hexagonal KSrCO3F in P-6m2, +3% (11-20) biaxial strain
functional: DFT (PBE)
static dielectric constant κ: 12.5

ThMg2C2 in P-3m1
functional: HSE06+D3
static dielectric constant κ: 37.4

4H-SiC in P63mc, +4.5% biaxial strain in the (0001) plane
functional: DFT (PBEsol)
static dielectric constant κ: 11.1
experiment: unstrained SiC (4H, P63mc): static permittivity = 9.66 (300 K)

orthorhombic ordered Hf0.25Ti0.75O2 in C222
functional: DFT (PBEsol)
static dielectric constant κ: 69.7

monoclinic LuGeF7 in P21/c
functional: r2SCAN meta-GGA
static dielectric constant κ: 6.7

cotunnite-type CaH2 in Pnma
functional: DFT (PBEsol)
static dielectric constant κ: 10.7

orthorhombic ordered TiSi0.5Ge0.5O4 in Immm
functional: r2SCAN meta-GGA
remark: doubtful: two programs disagree under PBEsol
static dielectric constant κ: 53.0

Pb2Si3O8 in I-43m
functional: r2SCAN meta-GGA
static dielectric constant κ: 6.7

vacancy-ordered double perovskite cesium hexachlorotellurate(IV)
functional: r2SCAN meta-GGA
static dielectric constant κ: 6.7

LiAlI4 in I-4
functional: r2SCAN+rVV10
static dielectric constant κ: 4.7

rhombohedral NaCu3Te2 in R-3m
functional: r2SCAN meta-GGA
static dielectric constant κ: 21.8

tetragonal TlPb2Te2Br in I4/mmm
functional: r2SCAN+rVV10
static dielectric constant κ: 114.8

Sc3InAlN5 in Cm, on the lattice of Sc3GaAlN5
functional: r2SCAN meta-GGA
static dielectric constant κ: 32.2

orthorhombic rubidium difluoroiodate (RbIO2F2) in Pca21
functional: r2SCAN+rVV10
static dielectric constant κ: 6.5

monoclinic hafnium dioxide in P21/c, at 9 GPa
functional: DFT (PBEsol)
static dielectric constant κ: 16.5
experiment: HfO2 (monoclinic, P21/c) at ambient pressure: static permittivity = 18 (298 K, approximate)

BaCd2P2 in P-3m1, -0.8% biaxial strain in the (0001) plane
functional: DFT (PBE)
remark: doubtful
static dielectric constant κ: 23.7

monoclinic caustic soda (NaOH) in P21
functional: r2SCAN meta-GGA
static dielectric constant κ: 6.7

hexagonal trilithium antimonide in P63/mmc
functional: r2SCAN meta-GGA
static dielectric constant κ: 11.5

tetragonal Rb2TiOCl4 in P4mm
functional: r2SCAN+rVV10
static dielectric constant κ: 5.1

Sc2InN3 in P-3m1
functional: DFT (PBEsol)
static dielectric constant κ: 45.1

wurtzite GaP in P63mc, +1.5% biaxial strain in the (0001) plane, other dimensions held
functional: r2SCAN meta-GGA
static dielectric constant κ: 11.4
experiment: unstrained GaP (cubic, F-43m): static permittivity = 11

trigonal ordered Mg0.25Zn0.75O in P3m1, -0.5% (0001) biaxial strain
functional: DFT (PBE)
remark: doubtful
static dielectric constant κ: 9.0

Li3N in P6/mmm
functional: DFT (PBEsol)
remark: doubtful
static dielectric constant κ: 11.0
experiment: static permittivity = 6 (along c, infrared reflectivity)

trigonal ordered MoSe1.5Te0.5 in P3m1, +1.6% (0001) biaxial strain
functional: PBE+D3(BJ)
remark: doubtful
static dielectric constant κ: 16.5